SevenNet-0 (machine-learned potential) run on CoAgRu₅ (R3m) (remark: without LO-TO splitting) finished: highest optical phonon frequency at Γ = 248 cm-1
HSE06 hybrid DFT run on AlB₂N₃ (Cm), -2% uniaxial strain along [100] finished: calculated energy gap = 4.0 eV
HSE06 hybrid DFT run on BaLaCuSe₃ (Pnma) finished: calculated energy gap = 1.7 eV
r2SCAN meta-GGA run on Rh₃PdGe₄ (Pm) finished: optical dielectric constant (real part, 633 nm) = 12, absorptive part ε_2 of the complex permittivity for 633 nm light = 21
r2SCAN meta-GGA run on Ga₇C (P1̄) finished: mass per unit volume = 5.52 g/cm3, energy relative to competing phases = 38 meV/atom, cohesive energy per atom = 3.40 eV atom⁻¹, Fermi-level density of states = 0.15 per eV per atom
r2SCAN meta-GGA run on Sr₂AmTaO₆ (P2₁/c) finished: hole effective mass along [010] = 4.3 m0, effective mass of holes in a direction inclined at 4° to [101̄] = 6.6 m0, m_h at 23° to the (100) plane normal = 8.7 m0
SevenNet-0+D3(BJ) (machine-learned potential) run on YSc₂InN₄ (Cmmm), neutral antisite In on the Sc sublattice, 32-atom cell, from the pure elements finished: formation enthalpy = 4.4 eV
r2SCAN with the coupling to phonons run on HfSb (Cmcm) finished: r2SCAN Sommerfeld coefficient = 3.82 mJ/(mol K²)
r2SCAN+rVV10 shifted to the HSE06 gap run on TlSrSeCl (R3m) finished: threshold energy for direct absorption of 1 per micrometer = 3.36 eV, calculated excess of the optical onset over the energy gap = 0.20 eV, threshold energy for direct absorption of 10 per micrometer = 3.93 eV, absorption coefficient at 589 nm from direct transitions = 0.00 per μm, ideal solar cell efficiency for a 0.5 μm thick absorber with direct absorption only = 2.0 %
r2SCAN meta-GGA run on La₂Ag₆Zn (P3̄m1) finished: zinc 3d occupation number per atom = 10, band center ε_3d − E_F of occupied Zn states = -7.28 eV
r2SCAN meta-GGA run on CsGaHP₃O₁₀ (Pca2₁) finished: energy above hull (E_hull) = 0.0 meV/atom, cohesive energy per atom = 5.05 eV atom⁻¹, mass per unit volume = 3.28 g/cm3; vs lab value: CsGaHP3O10 (orthorhombic): density = 3.302 g/cm³ (calculated from X-ray cell)
r2SCAN+rVV10 run on cubic lanthanum oxide (110)/cubic lead titanate (110) interface finished: work per unit area to separate the interface into two free surfaces = 1.54 J/m2, shortest interfacial contact distance = 2.32 Å, dipole-induced potential shift at the interface = -2.26 eV
r2SCAN meta-GGA run on Ti3Fe2Zn (P4/mmm) finished: frequency of the lowest Γ-point optical mode (negative values denote imaginary frequencies) = 104.0 cm-1
a hybrid's calculation of manganese's light (HSE06 ΔSCF on r2SCAN+U's structure, scaled to measurement) run on KMgBO₃ (P2₁3) finished: emission energy E_em of Mn²⁺ = 1.975 eV
r2SCAN meta-GGA run on AuS (gold monosulfide) (C2/c) finished: CIE L* = 72, a* (CIELAB colour) = 2, CIE 1976 b* coordinate = 3, CIELAB chroma = 3
r2SCAN meta-GGA run on SrAg₂Ta₂O₇ (Immm) finished: V/N = 14 Å³/atom